* Mo₂TiC₂ (Pnma): PBEsol net magnetic moment μ 0.00 μB/atom
* IrCu (P4/mmm): PBEsol density ρ 16.44 g/cc, avg. NN distance rNN 2.625 angstrom, length of lattice vector a 2.651 angstrom, c lattice constant 3.674 angstrom, average distance from the Ir site to its 12 nearest neighbors 2.634 angstrom
* Ge₂MoSe₂F₄ (P-6m2): HSE06 calculated band gap 1.44 eV
* Ta₃Ba₂KO₁₀ (Amm2): r2SCAN smallest vertical gap to the next band up among states near the conduction band edge 0.54 eV, closest approach in energy of the top valence band to the next lower band around the VBM 0.18 eV
* ZnCuLiS₂ (P3m1): r²SCAN, of the electrons alone optical index n 2.489, birefringence 0.168
* WScC₂ (R-3m): r²SCAN, from the optical spectrum intraband plasma energy ħω_p 5.19 eV
* Zn(OH)F (Pnma): G0W0 with spin-orbit coupling calculated band gap 6.22 eV; vs measured: Zn(OH)F (Pna21): optical gap 3.25 eV (298 K, indirect transition assumed in Tauc analysis, UV-Vis Tauc plot)
* YCsSe₄ (P4/nbm): r²SCAN+rVV10 net magnetic moment μ 0.00 μB/atom
* Na3TaS4 (R3c): PBE modulus of rigidity (G) 7.8 GPa, Young's modulus E 20 GPa
* Ni2GeSi (P21/m), (010) surface, 5.1 Å film: PW91 (remark: doubtful: it includes the strain energy of another functional's geometry) E_surf 1.69 J/m^2
* zinc-blende InP (F-43m): GW (G0W0@PBE) calculated band gap 1.03 eV; vs measured: band gap 1.35 eV (cubic (-43m))
* PbF4 (I4/mmm), sheet, 2 layers: PBE+D3(BJ) surface electron affinity χ 8.23 eV
* B₂PSb (R3m), +1.5% [0001] uniaxial strain: PBEsol mean atomic volume 14.8 A^3/atom
* NiSr₂SbO₆ (I4/m), double counting: following, kelvin: 600: PBEsol+DMFT at 600 K, paramagnetic DMFT band gap in the paramagnetic phase 0.0 eV, maximum persistent local moment μ_loc (one Cartesian component, paramagnetic DMFT) 1.0 μB, maximum root-mean-square z component of the instantaneous local moment in DMFT 1.37 μB
* ZnSnB₂O₆ (R-3): r2SCAN ΔHf -2.20 eV per atom
* Sr₂BiO₆As (Cmc2₁): r2SCAN ΔHf -2.28 eV per atom
* SrCaCo2N2 (Pmmm): r2SCAN density ρ 4.68 g/cc, energy of cohesion 4.45 eV per atom
* NaTl-type CdLi (Fd-3m), Hg dopant on a Cd site (Hg_Cd), 3.12% Hg-doped: PBEsol length of lattice vector a 6.591 angstrom, mean dopant-site bond length (CN = 8) 2.849 angstrom, atomic volume change ΔΩ/Ω0 -0.305 %
* Cu₂Li (I4/mmm): r2SCAN ΔHf 0.02 eV per atom
* FeLiO₂ (Immm): r²SCAN+U density ρ 2.94 g/cc, energy relative to competing phases 306 meV per atom; vs measured: FeLiO2 (cubic, Fm-3m): density 4.368 g/cm³ (single crystal)
* R-Nb₂O₅ (C2/m): r2SCAN mean atomic volume 14.0 A^3/atom; vs measured: volume 14.64 Å³/atom (diffraction)
* In₂Hg₂Li (Immm): r2SCAN net magnetic moment μ 0.00 μB/atom
* Be₂ZnCl₆ (Ibam): r²SCAN+rVV10 frequency of the lowest-lying optical mode 44 1/cm, highest phonon frequency at Γ with the non-analytical term correction 671 1/cm, total bandwidth of hyperbolic dispersion 159 1/cm, frequency of the softest polar mode 175 1/cm
* YSiTe₃ (R-3): optB86b-vdW density ρ 5.09 g/cc, energy relative to competing phases 15 meV per atom